First-principles data

r2SCAN+rVV10 with HSE06 band edges gives tantalum diboride (10-11) deposited on titanium dioxide (100) (P4_2/mnm) (remark: this method failed a lab check: a barrier's change between two metals on one substrate) a φ_Bn of 0.45 eV and a φ_Bp of 2.92 eV.
DFT-r2SCAN gives ZrTi2N4 (P4_122) a formation enthalpy of -1.59 eV/atom.
r2SCAN+rVV10 predicts that ordered CoTe0.5Se1.5 (C2/m) has a layer thickness z_max − z_min from atomic coordinates of 3.26 Å, a centre-to-centre layer separation in the crystal of 5.30 Å and a min. interlayer contact length of 3.32 Å.
DFT-r2SCAN gives Nb3WMo (C2/m) a volume of 17.0 Å^3/atom.
Experimentally, AgTaO(SeO3)2 (Cmcm) has a band gap of 3.55 eV (powder, 295 K, diffuse reflectance). DFT-HSE06 predicts that AgTaO(SeO3)2 (Cmcm) has a calculated energy band gap of 3.70 eV.
DFT-r2SCAN predicts that PbZnF6 (R-3) has an electron Fröhlich coupling constant of 3.63, an electron polaron stabilization energy of 151 meV, a m*_pol (electron) of 1.5 m_0, a Fröhlich electron-phonon coupling parameter for holes of 8.18 and a mean LO phonon frequency ω_LO of 40 meV.
r2SCAN + SOC gives CB electrons in ordered Ag2Te0.75Se0.25 (P1) (remark: The undoped crystal's own electrons and holes change the coefficient by 10 μV/K or more up to 10¹⁹ per cm³ at 600 K and up to 10¹⁹ at 900 K, and the second set's often at heavier doping and lower temperature too. Those values hang on the gap, and on giving electrons and holes the same relaxation time. r2SCAN usually makes a gap too narrow. HSE06 gives these bands a gap of 0.56 eV) a peak relaxation-time-normalized power factor at 900 K with S at least 100 μV K⁻¹ in absolute value of 8.9 ×10¹⁰ W/(m K² s).
CHGNet 0.3.0 (machine-learned potential) gives LuTlS2 (R-3m) a volume of 25.6 Å^3/atom.
r2SCAN + SOC predicts that BaGe7P12 (R-3) (remark: The undoped crystal's own electrons and holes change the coefficient by 10 μV/K or more up to 10¹⁸ per cm³ at 900 K, and the second set's often at heavier doping and lower temperature too. Those values hang on the gap, and on giving electrons and holes the same relaxation time. r2SCAN usually makes a gap too narrow. HSE06 gives these bands a gap of 1.62 eV) has an intrinsic electrical conductivity divided by the relaxation time at 900 K of 0.0069 ×10¹⁸ per Ω m s.
rVV10 predicts that MnMoO4 (C2/c) (on the lattice of CuMoO4) has a maximum site-projected spin moment of 3.909 μB.
DFT-r2SCAN gives Sr4Zn2GaSi5 (P-6m2) a 3p orbital population per Si atom (occupied states) of 3.6 and an occupied Si 3p band center relative to the Fermi level of -2.71 eV.
DFT-r2SCAN predicts that the (11-20) BaNbS3 surface (P6_3/mmc) (terminated by half a layer of S, with BaNbS beneath) has a surface energy σ of 0.35 J/m2.
DFT-r2SCAN gives La7Pd3 (P6_3mc) a phonon energy at which the cumulative resistivity at 77 K reaches 50% of its total of 6.9 meV.
r2SCAN shifted to the HSE06 gap gives BaRhTaO6 (P312) a zero-frequency electronic refractive index of 2.71, a high-frequency dielectric constant ε_∞ of 7.33, a long-wavelength birefringence of 0.948, an optical anisotropy Δn (589 nm) of 2.073 and a direct absorption edge (α = 1 μm⁻¹) of 1.40 eV.
DFT-r2SCAN predicts that WRhPdPt (P4mm) has an ε_2^inter(0.5 eV) of 96, an ε_2^inter(0.75 eV) of 66, an ε_2^inter(1 eV) of 44, an ε_2^inter(1.25 eV) of 37, an ε_2^inter(1.5 eV) of 37 and an ε_2^inter(2 eV) of 28.
DFT-HSE06 gives Ba3Fe2ZrO9 (P-3m1) a calculated band gap in one spin channel of 2.58 eV.